Computed values

1. NiO2F2 [P-1], -2.4% uniaxial strain along [010]: HISS calculated band gap 2.65 eV
2. Y2Si2O7 (110) (thortveitite structure) with a Pb (111) overlayer: r2SCAN+rVV10 (remark: this method failed a lab check: a work of adhesion's change between two substrates) work of separation 0.45 J/m², work of adhesion (at most twice the metal's surface energy) 0.45 J/m², contact angle 92 degrees
3. monoclinic Na4FeO3 [Cc, monoclinic]: r2SCAN+U volume 14.7 Å³/atom [measured: volume 14.99 Å³/atom (diffraction)]
4. Sr3Cu2Ga7 [C2/m], (100) surface, 9.1 Å film: r2SCAN surface energy 0.76 J/m2